formula	space group	method	theoretical electronic energy gap E_g in the G0W0 approximation [eV]	experimental value
SrGeO3	P21/c	G0W0@r2SCAN	6.19	SrGeO3 (cubic perovskite, Pm-3m): band gap 2.7 eV
monoclinic Ca2Ge3O8	C2/m	G0W0@r2SCAN	5.97	-